crystal & symmetry & system & functional & result & experiment \\
\hline
ordered K$_{0.5}$Na$_{0.5}$MnP & P4/nmm & - & r²SCAN & density 3.12 g/cm³; energy above competing phases 4 meV/atom; cohesive energy 3.23 eV/atom & - \\
ordered Ba$_{0.5}$Sr$_{0.5}$TiO$_3$ & P4/mmm & uniaxial strain ε = +1.2% along [100] & HSE06 & calculated smallest direct gap 3.278 eV & Ba0.5Sr0.5TiO3 (alloy, Pm-3m): smallest direct gap 3.96 eV (film, optical transmittance) \\
La2PBr2 & P-3m1 & - & r²SCAN+rVV10 & density 4.95 g/cm³; energy above competing phases -14 meV/atom; cohesive energy 5.06 eV/atom; states at Fermi level 0.33 per eV per atom & - \\
InTe (indium monotelluride) & Fm-3m & pressurized to 6 GPa & PET-OMAD-S (machine-learned potential) & volume 26.2 Å³/atom & InTe (Fm-3m) at ambient pressure: volume 29.22 Å³/atom (diffraction) \\
Li5BiO5 & C2/m & - & HSE06 & net moment 0.00 μB/atom & - \\
Be$_3$Sc$_2$O$_3$(BO$_3$)$_2$ & R3 & - & r²SCAN & bulk modulus 160 GPa & - \\
Rb2OSeCl4 & Cmcm & - & r²SCAN+rVV10 & density 3.04 g/cm³; energy above competing phases 20 meV/atom; cohesive energy 3.04 eV/atom & - \\
hexagonal manganese telluride & - & transition: Néel & r²SCAN+rVV10 fit to orders, mean field & mean-field Néel temperature by the fit to orders 553 K & - \\